hexagonal close-packed Ru, under biaxial strain of -1.6% in the (0001) plane by MS-PBEl => density of states within about 0.2 eV of the Fermi level 0.727 states/eV per atom, mean Fermi velocity 7.335 10⁵ m/s, mean in-plane stress, positive in tension -12.92 GPa
SrAg2Te2 in P-3m1, electrons by HSE06 + SOC => highest power factor over relaxation time (with a coefficient of at least 100 microvolt per K, 900 K) 7.4 ×10¹⁰ W/(m K² s)
H6KRhSr in F-43m, no. 216, +3% (110) biaxial strain, out-of-plane dimension fixed by DFT (PBEsol) => lowest optical phonon at the zone centre (negative if imaginary) 102.0 cm⁻¹, mean electronic relative permittivity 3.624, long-wavelength refractive index (mean over directions) 1.904
Al2CaPdPt in P4/nmm, no. 129 by r2SCAN meta-GGA => interband ε2 (3 eV) 5.2, interband ε2 (5 eV) 5.6
InMn2Rh3 in Cmmm, no. 65 by r2SCAN meta-GGA => elastic constant (C11) 290 GPa, elastic constant (C12) 85.7 GPa, elastic constant (C13) 141 GPa, elastic constant (C22) 290 GPa, elastic constant (C23) 136 GPa, elastic constant (C33) 249 GPa
Br4I2TeTl2 in I4/m, no. 87 by r²SCAN+rVV10 => electron density of states mass 1.9 m_e, effective density of conduction states at 300 K 6.7e+19 per cm³, distance to the next conduction band 0.74 eV, hole mass 1.9 m_e, hole density of states mass 2.4 m_e, effective density of valence states at 300 K 9.6e+19 per cm³
B5Er3O12 in Pmna, no. 53, (001) surface by r2SCAN meta-GGA => surface energy 1.1 J/m2
MgO3Sn2 in Pnma, no. 62, O vacancy (V_O), Wyckoff site 4c, atomic coordinates 0.09, 0.25, 0.05 by HSE06 hybrid DFT (remark: further charges may be stable) => transition level above valence band (+2/+1) 0.39 eV, transition level below conduction band (+2/+1) 1.23 eV, transition level above valence band (+1/0) 0.60 eV, transition level below conduction band (+1/0) 1.02 eV
half-Heusler PtSbY, uniaxial [111] strain of -0.75% by HSE06 hybrid DFT => calculated band gap 0.8 eV; vs measured: unstrained PtSbY (F-43m): band gap = 0.16 eV (high-temperature resistivity)
Ti2Pd3Cu4 in C2/m by r2SCAN meta-GGA => nearest neighbours (Ti–Pd) 2.55 Å, nearest neighbours (Cu–Cu) 2.58 Å
Sr2YNbO6 in P21/c by r2SCAN meta-GGA => Debye mean of the sound speeds 4.24 km/s, highest sound speed in any direction 7.08 km/s, lowest sound speed in any direction 3.42 km/s, acoustic impedance of a polycrystal 36.6 MRayl, least lattice thermal conductivity at 300 K by Cahill's model 1.14 W/(m K)
As2BaFe2 in I4/mmm, no. 139, (001) surface, top layer half a plane of Ba, then As by r2SCAN meta-GGA => surface energy 0.7 J/m2